Q: What does r²SCAN+rVV10 give for AlZnSbTe (Pmn21)?
A: The shear modulus is 28 GPa and the Young's modulus is 72 GPa.

Q: What does r²SCAN give for the (10-11) face of nowackiite (Zn3Cu6As4S12) (AsS termination above As)?
A: The workfunction is 5.71 eV.

Task: estimate the r²SCAN+rVV10 result for emplectite BiCuS2(001) on hexagonal ZnS(10-10) [4H polytype].
Answer: work of separation W_sep 0.60 J/m2, minimum distance across the interface d_min 2.29 Å and dipole-induced potential shift at the interface -0.26 eV

Task: estimate the r²SCAN result for Zn4CuPdLa2 (Amm2).
Answer: V/N 19.5 Å³/atom

Q: What does r²SCAN give for PtZnBi2O6 (P21/c)?
A: The highest polar longitudinal optical phonon frequency is 607 cm-1.

Task: estimate the GGA-PBEsol result for copper indium selenide (CuInSe2) (R3m).
Answer: DOS near E_F (about ±0.4 eV) 0.150 states/eV per atom and energy difference ΔE with respect to the P-4m2 ordered configuration 46.51 meV/atom

Task: estimate the r²SCAN+rVV10 result for P63/mmc NiAs(10-10) on Fm-3m YN(100).
Answer: minimum distance across the interface d_min 1.92 Å and dipole-induced potential shift at the interface 2.12 eV

Q: What does r²SCAN give for argyrodite Ag8SiSe6 (Pmn21)?
A: The electron DOS mass m_de is 0.10 m_e, the conduction-band effective DOS at 300 K is 8.5e+17 cm^-3, the E_CB2 − E_CB1 is 1.38 eV, the hole effective mass is 1.5 m_e, the density of states effective mass of holes is 2.9 m_e and the valence band effective density of states N_v at 300 K is 1.2e+20 cm^-3.

Q: What does r²SCAN with spin–orbit coupling give for free carriers (electrons) in AlZr3C2 MAX phase (P63/mmc) (remark: The undoped crystal's own electrons and holes change the coefficient by 10 μV/K or more up to 10²¹ per cm³ at 300 K, up to 10²¹ at 600 K and up to 10²¹ at 900 K, and the second set's often at heavier doping and lower temperature too. Those values, of which some even have their sign reversed, hang on the overlap, and on giving electrons and holes the same relaxation time. r2SCAN can close a real gap. HSE06 gives these bands no gap)?
A: The Seebeck coefficient α for a doping density of 1e+18/cm³ at 600 K is 13 μV K⁻¹, the Seebeck coefficient α for a doping density of 1e+19/cm³ at 600 K is 12 μV K⁻¹, the Seebeck coefficient α for a doping density of 1e+20/cm³ at 600 K is 12 μV K⁻¹ and the Seebeck coefficient α for a doping density of 1e+21/cm³ at 600 K is 9 μV K⁻¹.

Q: What does r²SCAN+rVV10 give for ZrS2I2 (P-1)?
A: The bulk modulus divided by modulus of rigidity is 1.79, the longitudinal speed of sound is 2.70 km/s, the transverse speed of sound is 1.53 km/s, the average acoustic velocity is 1.70 km/s, the Debye temperature (Θ_D) is 161 K and the κ_min is 0.33 W/(m·K).

Q: What does r²SCAN+rVV10 give for I4/mmm TiAl3(112) on F-43m AlP(110) (remark: this method failed a lab check: work of separation)?
A: The work of separation W_sep is 1.67 J/m2.

Q: What does r²SCAN+U give for infinite-layer SrFeO2 (P4/mmm)?
A: The largest sphere-integrated spin magnetic moment is 3.38 μ_B.
In the lab, it shows an ordered moment of 3.6 μB (for Fe, at 10 K, by neutron diffraction, on a powder).

Q: What does vdW-DF-cx give for Zn5MgO6 (C222)?
A: The computed VBM–CBM gap is 1.11 eV.

Q: What does r²SCAN give for AlAuAg2F6 (C2/m)?
A: The energy above the convex hull is 47 meV/atom, the energy of cohesion is 3.97 eV/atom, the mass per unit volume is 6.79 g/cm3 and the heat of formation with spin-orbit effects included is -2.160 eV/atom.

Q: What does r²SCAN give for ReRu (P-6m2)?
A: The formation enthalpy is -0.08 eV/atom.

Task: estimate the r²SCAN+rVV10 result for Pt3CoO8 (R-3m) (at 300 K).
Answer: κ-weighted median phonon group velocity for transport along the most conductive direction 3.0 km/s and median relaxation time τ of the heat carriers in the direction of maximum thermal conductivity 46 ps